{"compound": "Ga2ZnIr3", "space_group": "#123", "method": "HSE06", "elastic constant C33 [GPa]": 374.1, "elastic constant C44 [GPa]": 111.6, "polycrystalline Poisson's ratio ν (Hill average)": 0.302, "longitudinal sound speed in the polycrystalline material [km/s]": 4.961, "polycrystalline transverse sound velocity [km/s]": 2.640, "Debye temperature derived from elastic moduli [K]": 367.2}
{"compound": "AlB2-type CrB2", "method": "BEEF-vdW", "elastic constant C33 [GPa]": 412, "elastic constant C44 [GPa]": 156, "elastic constant C66 [GPa]": 237, "measured": "C33 = 343.3 GPa (single crystal, 300 K, rectangular parallelepiped resonance), C44 = 143.1 GPa (single crystal, 300 K, rectangular parallelepiped resonance), C66 = 233.2 GPa (single crystal, 300 K, rectangular parallelepiped resonance)"}
{"compound": "rock-salt BaSe", "method": "LDA", "elastic constant C33 [GPa]": 104, "elastic constant C44 [GPa]": 15.6, "elastic constant C66 [GPa]": 15.6}
{"compound": "Sc3Ir2Ag3", "space_group": "P-62m", "method": "r2SCAN", "elastic constant C33 [GPa]": 155.6, "elastic constant C44 [GPa]": 47.01, "polycrystalline Poisson's ratio ν (Hill average)": 0.324, "longitudinal sound speed in the polycrystalline material [km/s]": 4.281, "polycrystalline transverse sound velocity [km/s]": 2.186, "Debye temperature derived from elastic moduli [K]": 276.3}
{"compound": "GaCu9Sc2", "space_group": "#123", "method": "r2SCAN", "elastic constant C33 [GPa]": 144.9, "elastic constant C44 [GPa]": 76.29, "polycrystalline Poisson's ratio ν (Hill average)": 0.339, "longitudinal sound speed in the polycrystalline material [km/s]": 4.943, "polycrystalline transverse sound velocity [km/s]": 2.442, "Debye temperature derived from elastic moduli [K]": 343.0}
{"compound": "SnPt2Sc", "space_group": "#194", "method": "PBEsol", "elastic constant C33 [GPa]": 227.0, "elastic constant C44 [GPa]": 37.57, "polycrystalline Poisson's ratio ν (Hill average)": 0.363, "longitudinal sound speed in the polycrystalline material [km/s]": 4.244, "polycrystalline transverse sound velocity [km/s]": 1.969, "Debye temperature derived from elastic moduli [K]": 250.4}
{"compound": "ZrS2", "space_group": "#166", "method": "r²SCAN+rVV10", "elastic constant C33 [GPa]": 35.29, "elastic constant C44 [GPa]": 6.03, "polycrystalline Poisson's ratio ν (Hill average)": 0.257}
{"compound": "NbTaAu6S8", "space_group": "#115", "method": "PBEsol", "elastic constant C33 [GPa]": 87.83, "elastic constant C44 [GPa]": 15.45, "maximum zone-centre vibrational frequency of the computational cell [cm^-1]": 380.7, "polycrystalline Poisson's ratio ν (Hill average)": 0.282, "longitudinal sound speed in the polycrystalline material [km/s]": 3.156, "polycrystalline transverse sound velocity [km/s]": 1.737}
{"compound": "Bi4Si3O12", "space_group": "I-43d", "method": "revPBE", "elastic constant C33 [GPa]": 102, "elastic constant C44 [GPa]": 44.1, "elastic constant C66 [GPa]": 44.1}
{"compound": "Ga4Pd3Ba", "space_group": "#123", "method": "LDA", "elastic constant C33 [GPa]": 133.0, "elastic constant C44 [GPa]": 29.32, "polycrystalline Poisson's ratio ν (Hill average)": 0.404}
{"compound": "InPd7Ge2", "space_group": "#139", "method": "PBEsol", "elastic constant C33 [GPa]": 234.7, "elastic constant C44 [GPa]": 53.53, "polycrystalline Poisson's ratio ν (Hill average)": 0.355, "longitudinal sound speed in the polycrystalline material [km/s]": 4.774, "polycrystalline transverse sound velocity [km/s]": 2.263, "Debye temperature derived from elastic moduli [K]": 301.6}
{"compound": "cubic perovskite SnBaO3", "method": "RPBE", "elastic constant C33 [GPa]": 226, "elastic constant C44 [GPa]": 85.5, "elastic constant C66 [GPa]": 85.5}
{"compound": "alpha-Fe2O3", "method": "optB88-vdW", "elastic constant C33 [GPa]": 268, "elastic constant C44 [GPa]": 67.3, "elastic constant C66 [GPa]": 76.8, "measured": "C33 = 299.2 GPa (single crystal, 298 K, ultrasonic), C44 = 85 GPa (hematite, single crystal, 298 K, sample quality questionable), C66 = 93.5 GPa (hematite, single crystal)"}
{"compound": "PbCs2Cl5Br", "space_group": "#107", "method": "PBEsol", "elastic constant C33 [GPa]": 16.78, "elastic constant C44 [GPa]": 7.72, "polycrystalline Poisson's ratio ν (Hill average)": 0.274, "longitudinal sound speed in the polycrystalline material [km/s]": 2.155, "polycrystalline transverse sound velocity [km/s]": 1.203, "Debye temperature derived from elastic moduli [K]": 125.5}